## ZnGaON (space group Pca21), at 600 K
DFT-r2SCAN results
κph ∥ a: 18 W/(m K)
b-direction phonon thermal conductivity kph: 15 W/(m K)
c-axis phonon thermal conductivity kph: 20 W/(m K)

## PtNbTa2 (space group P42/mmc)
DFT-r2SCAN results
volume: 17.2 A^3/atom

## CuIr2Ti (space group I4/mmm)
DFT (LDA) results
E_form: -0.47 eV/atom

## Hf3Ru4Zn (space group R-3m)
DFT-PBEsol results
remark: doubtful
lattice parameter c: 21.68 angstrom

## IrSr3O6 (space group P21/c)
DFT-r2SCAN results
highest magnetic moment on any atom: 1.19 μ_B
volume magnetization μ0M: 0.00 T
energy change from FM to the most stable non-FM ordering: -28 meV per magnetic atom

## LaCo2Al3 (space group Cmcm)
DFT-r2SCAN results
Co quadrupolar coupling constant CQ (absolute value): 17.8 MHz
highest pure quadrupole resonance frequency of cobalt: 3.58 MHz

## Al2IrMn (space group I4/mmm)
DFT-r2SCAN results
bandgap calculated with spin–orbit coupling (SOC): 0.00 eV

## Sr(Ru0.75Sb0.25)2O6 (space group P-31m), disordered solid solution
DFT-r2SCAN results
ρ_calc: 5.23 g/cm³

## Zr2MnIr (space group P4/mmm)
DFT-r2SCAN results
average net Bader charge per Zr atom: 1.30 e
average net Bader charge per Mn atom: -0.79 e
average net Bader charge per Ir atom: -1.80 e

## NpNa2F8 (space group I4/mmm), 237Np Mössbauer spectrum
DFT-r2SCAN results
Np Mössbauer isomer shift with respect to NpAl2: -59 mm/s

## GaZnAgCu (space group F-43m)
DFT-r2SCAN results
bare Drude plasma energy: 8.29 eV
lowest plasmon energy ħω_pl: 13.02 eV
Q_LSP (−ε′/ε″) at 633 nm: 0.52
fraction of incident sunlight absorbed by an opaque specimen: 26 %
luminous transmittance of a 10 nm thick film: 16 %
average interband dielectric loss factor ε″ over the 800–2500 nm band: 15

## C3H5CdCl3N2 (space group C2/c)
r2SCAN+rVV10 results
E_form: -0.47 eV/atom

## FeRhSb4 (space group P-1)
DFT-r2SCAN results
DOS at EF: 0.45 per eV per atom

## CdZnGe2P4 (space group I-4), (110) surface, ending in P over ZnGe, from the bulk band edges
DFT-HSE06 results
conduction band minimum below the vacuum level: 3.91 eV

## InGaAlAs3 (space group P3m1), +3% uniaxial strain along [0001], other dimensions held
DFT-r2SCAN results
E_strained − E_unstrained: 9.170 meV atom⁻¹
uniaxial stress σ (positive in tension): 3.945 GPa

## BiCsGeS4 (space group P21/c)
vdW-DF-cx results
volume: 27.9 A^3/atom
lab value: volume 28.72 Å³/atom (153 K, diffraction)